Computed values

r2SCAN+U+rVV10 shifted to the HSE06 gap gives MnTl$_{3}$Rb$_{3}$Cl$_{8}$ [R$\bar{3}$m, no. 166] an onset of direct absorption at 1 per μm of 4.81 eV, a calculated onset above band gap of 0.01 eV, an onset of direct absorption at 10 per μm of 5.17 eV, a direct absorption at 589 nm of 0.00 per μm and an efficiency of an ideal solar cell 0.5 μm thick by direct absorption of 0.0 %.

r2SCAN+U gives CaV2O(PO4)2 [Pnma] an elastic constant (C11) of 227 GPa, an elastic constant (C12) of 93.2 GPa, an elastic constant (C13) of 56.7 GPa, an elastic constant (C22) of 278 GPa, an elastic constant (C23) of 32.7 GPa and an elastic constant (C33) of 116 GPa.

DFT (r2SCAN) gives TmAl3 [Pm-3m] a mean Bader basin volume (Tm) of 15.9 Å³ and a mean Bader basin volume (Al) of 19.3 Å³.

LAK gives Mo$_{3}$NbZr$_{2}$ [R$\bar{3}$m, no. 166] a formation energy of -0.11 eV/atom.

DFT (r2SCAN) gives Zr$_{3}$CN$_{2}$ [P$\bar{3}$m1, no. 164] a wavelength (dip in reflectance) of 480 nm and a reflectance (dip in reflectance) of 15 %.

r2SCAN with spin–orbit coupling gives Bi2Sn4Se7 [C2/m] (remark: The undoped crystal's own electrons and holes change the coefficient by 10 μV/K or more up to 10²⁰ per cm³ at 300 K, up to 10²⁰ at 600 K and up to 10²¹ at 900 K, and the second set's often at heavier doping and lower temperature too. Those values, of which some even have their sign reversed, hang on the overlap, and on giving electrons and holes the same relaxation time. r2SCAN can close a real gap. HSE06 gives these bands no gap) a undoped Seebeck coefficient with scattering by density of states (300 K) of -31 μV/K, a undoped Seebeck coefficient with scattering by density of states (600 K) of -36 μV/K and a undoped Seebeck coefficient with scattering by density of states (900 K) of -39 μV/K.

DFT (r2SCAN) gives NiAsS (nickel sulfarsenide) [P2$_{1}$3, no. 198] a density of 6.02 g/cm³, an energy above competing phases of -21 meV/atom, a cohesive energy of 3.87 eV/atom and a states at Fermi level of 0.50 per eV per atom. Experiment gives it a density of 5.964 g/cm³ (gersdorffite, 299 K, X-ray diffraction).

DFT (r2SCAN) gives tetragonal lanthanum oxyfluoride a shear modulus of 51.9 GPa, a Young's modulus of 135 GPa, a Poisson ratio of 0.30, a density of 5.97 g/cm³, a hydrostatic bulk modulus of 114 GPa and a universal anisotropy index of 0.35. Experimentally, LaOF (phase not stated) has a density of 6.02 g/cm³.

DFT (r2SCAN) gives a (31$\bar{2}$) slab of ZrSc$_{3}$N$_{3}$ [C2/m, no. 12] a work function of 2.76 eV.

r2SCAN+rVV10 predicts that Pm-3m YbIn(110) on Pm-3m LaZn(110) has a work of separation of 1.99 J/m², a shortest distance across of 3.18 Å and a contact potential of 0.44 eV.

r2SCAN with spin–orbit coupling gives Zn$_{12}$Cu$_{3}$Mn [P4/mmm, no. 123] a spin magnetisation of 0.17 T.

r2SCAN+U gives Ni$_{2}$V$_{2}$O$_{7}$ (nickel pyrovanadate) [C2/m, no. 12] a calculated least direct gap of 2.37 eV.

r2SCAN+rVV10 gives V$_{4}$Ba$_{3}$S$_{13}$ [C2/c, no. 15] an energy above hull of 110 meV/atom, a cohesive energy of 4.65 eV/atom and a density of 3.25 g/cm³.

DFT (r2SCAN) gives Co$_{2}$NbSc [P4/mmm, no. 123] a mean Bader basin volume (Sc) of 10.8 Å³, a mean Bader basin volume (Nb) of 14.6 Å³ and a mean Bader basin volume (Co) of 17.6 Å³.

r2SCAN+U predicts that U$_{2}$La$_{3}$O$_{10}$ [P1, no. 1] has an energy above hull of 0.0 meV/atom and a density of 8.23 g/cm³.

r2SCAN with spin–orbit coupling gives HfCrSc$_{2}$S$_{6}$ [R3, no. 146] an orbital moments (spins along [1 −0.37 0.35], Cr) of -0.031 μB.

rMS-RPBEl predicts that LiAg$_{2}$SbSe$_{4}$ [I$\bar{4}$2m, no. 121] (remark: doubtful: the gap is so narrow that the bands may be inverted) has a hole mass (harmonic mean over directions) of 0.205 m_e.

HSE06 with spin–orbit coupling predicts that HgCd4S5 [R3m] has a undoped conductivity over relaxation time (900 K) of 0.00042 ×10¹⁸ per Ω m s.

DFT (r2SCAN) predicts that AlNi$_{16}$Sm$_{6}$Si$_{6}$ [Fm$\bar{3}$m, no. 225] has a formation energy of -0.59 eV/atom.

DFT-PBEsol gives ZnNiCoO$_{4}$ [Imma, no. 74] (under 10 GPa) a magnetic moment of 0.14 μB/atom.

r2SCAN+rVV10 predicts that ZrCuBa$_{2}$Te$_{5}$ [Cmc2$_{1}$, no. 36] has a plasma frequency of 1.54 eV, a rms Fermi velocity of 2.75 ×10⁵ m/s, a resistivity times mean free path of 60.0 ×10⁻¹⁶ Ω m², a lowest plasma frequency of 0.93 eV, a highest plasma frequency of 2.12 eV and a resistivity times mean free path along best axis of 34.1 ×10⁻¹⁶ Ω m².

DFT (r2SCAN) gives a (310) slab of BeTi [Pm$\bar{3}$m, no. 221] a surface energy of 2.83 J/m2.

HISS+SOC gives Ca3Lu4O9 [R32] a calculated band gap of 5.86 eV.

r2SCAN+rVV10 gives PtBa$_{3}$Se$_{2}$ [Immm, no. 71] an electrons per atom (filled shells, Ba 5p) of 6.0, a band centre from the valence band top (filled shells, Ba 5p) of -11.83 eV, an electrons per atom (filled shells, Pt 5d) of 9.7, a band centre from the valence band top (filled shells, Pt 5d) of -0.56 eV, an electrons per atom (filled shells, Se 4p) of 5.4 and a band centre from the valence band top (filled shells, Se 4p) of -0.82 eV.

hybrid DFT (HSE06) predicts that Li3DySb2 [P-3m1] has a undoped Seebeck coefficient (300 K) of 5 μV/K, a undoped Seebeck coefficient (600 K) of -7 μV/K and a undoped Seebeck coefficient (900 K) of -12 μV/K.

HSE06 with spin–orbit coupling gives holes in BaSr5O6 [C2/m] a Seebeck coefficient at 900 K (doping 1e+18 per cm³) of 832 μV/K, a Seebeck coefficient at 900 K (doping 1e+19 per cm³) of 634 μV/K, a Seebeck coefficient at 900 K (doping 1e+20 per cm³) of 436 μV/K and a Seebeck coefficient at 900 K (doping 1e+21 per cm³) of 240 μV/K.

DFT (r2SCAN) gives Fe$_{4}$LuGe$_{2}$ [Pnnm, no. 58] a largest atomic moment of 2.64 μB, a magnetisation of 1.094 T, a size of the spin polarisation at Fermi level of 9 % and a lead of parallel spins over the best other order of 21 meV per magnetic atom. In the lab, it shows an ordered moment of 0.44 μB (for Fe, by neutron diffraction).

DFT (r2SCAN) gives AuIr$_{4}$Sc$_{5}$ [P4/mmm, no. 123] a formation energy of -1.07 eV/atom.

DFT (r2SCAN) predicts that substitutional rhodium on the niobium site in fergusonite yttrium niobate [C2/c, no. 15] (substitution level 1/4) has a calculated widest gap near the Fermi level of 0.995 eV and a calculated gap between filled and empty levels of 0.372 eV. In experiments on undoped YNbO4 (monoclinic fergusonite, C2/c), the band gap is 4.55 eV (powder, UV-vis diffuse reflectance).

r2SCAN+rVV10 gives NiAs-type AlAs [P63/mmc] a density of 4.71 g/cm³, an energy above competing phases of 288 meV/atom, a cohesive energy of 3.72 eV/atom and a states at Fermi level of 0.14 per eV per atom. Experiment gives AlAs (F-43m) a density of 3.79 g/cm³ (298 K) and a cohesive energy of 3.82 eV per atom (with the zero-point energy taken out).

DFT (r2SCAN) gives pyrope garnet Al$_{2}$Mg$_{3}$Si$_{3}$O$_{12}$ a mean on site force constant (Mg) of 101 N/m, a mean on site force constant (Al) of 345 N/m, a mean on site force constant (Si) of 746 N/m and a mean on site force constant (O) of 321 N/m.

r2SCAN+rVV10 with HSE06 band edges predicts that substitutional vanadium on the tin site in SnBaS$_{3}$ [Pnma, no. 62] has a transition level above valence band (+1/0) of 0.54 eV, a transition level below conduction band (+1/0) of 1.15 eV, a transition level above valence band (0/-1) of 1.16 eV and a transition level below conduction band (0/-1) of 0.52 eV.